Measured properties

When Cs3CoBr5 (I4/mcm, Z = 4, single crystal, 4.2 K, single-crystal neutron diffraction) is measured, the unit cell volume is 1350 Å³.
Researchers measured GdNi5 (P6/mmm, Z = 1, powder X-ray diffraction) and found that its unit cell volume is 83 Å³.
When Ba2CuB2O6 (Pnma, 88 atoms per cell, diffraction) is measured, the unit cell volume is 1260 Å³.
Researchers measured Co2Mo3N (P4132, Z = 4, diffraction) and found that its unit cell volume is 296 Å³.
When C6H12O7N2Te (P-1, 56 atoms per cell, 120 K, diffraction) is measured, the unit cell volume is 521 Å³.
Researchers measured AgBH8C6N4F4 (P-1, 48 atoms per cell, 293 K, diffraction) and found that its unit cell volume is 545 Å³.
Researchers measured MnH16C6N2Cl4 (P21/m, 58 atoms per cell, 296 K, diffraction) and found that its unit cell volume is 616 Å³.
Researchers measured Zn8Cu5 (I-43m, 52 atoms per cell, diffraction) and found that its unit cell volume is 700 Å³.
Researchers measured SrLiP3O9 (P-1, 28 atoms per cell, 296 K, diffraction) and found that its unit cell volume is 347 Å³.
When CdTe (zincblende, F-43m, Z = 4, 300 K) is measured, the unit cell volume is 272 Å³.
When ScAgP2S6 (P-31c, 20 atoms per cell, diffraction) is measured, the unit cell volume is 426 Å³.
When CrBr3 (hexagonal cell, R-3, hexagonal axes, 24 atoms per cell) is measured, the unit cell volume is 618 Å³.
When Mn3TeO6 (R-3, hexagonal axes, 60 atoms per cell, 5 K, neutron powder diffraction) is measured, the unit cell volume is 723 Å³.
Researchers measured FeIn2S4 (alloy, Fd-3m, 56 atoms per cell) and found that its unit cell volume is 1200 Å³.
When TlTaSe3 (Pnma, 20 atoms per cell) is measured, the unit cell volume is 510 Å³.
Researchers measured CaP2O6 (P21/c, 72 atoms per cell, diffraction) and found that its unit cell volume is 915 Å³.
When LaPtSi3 (tetragonal BaNiSn3-type, I4mm, Z = 2, 300 K, powder neutron diffraction) is measured, the unit cell volume is 182 Å³.
When Nb7B6C3 (Cmmm, Z = 2, diffraction) is measured, the unit cell volume is 337 Å³.
Researchers measured CoAl2O4 (spinel, Fd-3m, Z = 8, quenched from 1073 K, X-ray diffraction) and found that its unit cell volume is 533 Å³.
When C3H5O4N9 (P21/m, 42 atoms per cell, 296 K, diffraction) is measured, the unit cell volume is 414 Å³.
Researchers measured (NH4)H2PO4 (biphosphammite, I-42d, Z = 4) and found that its unit cell volume is 426 Å³.
Researchers measured TlSbSe2 (Cmmm, 8 atoms per cell, diffraction) and found that its unit cell volume is 226 Å³.
When PrFe4P12 (Im-3, Z = 2, diffraction) is measured, the unit cell volume is 477 Å³.
When Co3O4 (spinel, Fd-3m, Z = 8) is measured, the unit cell volume is 537 Å³.
Researchers measured ErMn12 (I4/mmm, Z = 2, diffraction) and found that its unit cell volume is 346 Å³.
Researchers measured Sn (beta-Sn, body-centred tetragonal, I41/amd, 4 atoms per cell, 300 K, X-ray diffraction) and found that its unit cell volume is 108 Å³.
Researchers measured Eu2Ti2O7 (Fd-3m, 88 atoms per cell, 303 K, powder XRD) and found that its unit cell volume is 1060 Å³.
Researchers measured CoH4C4N2Cl2 (Cmmm, 26 atoms per cell, 180 K, diffraction) and found that its unit cell volume is 302 Å³.
Researchers measured Ca2Ru2O7 (cubic pyrochlore, Fd-3m, Z = 8, single crystal, 300 K, single-crystal X-ray diffraction) and found that its unit cell volume is 1060 Å³.
Researchers measured PrBi (NaCl type, Fm-3m, 8 atoms per cell) and found that its unit cell volume is 270 Å³.
When Ca2B3H13O13 (P-1, 62 atoms per cell, diffraction) is measured, the unit cell volume is 503 Å³.
When MnSbAu (F-43m, Z = 4, diffraction) is measured, the unit cell volume is 259 Å³.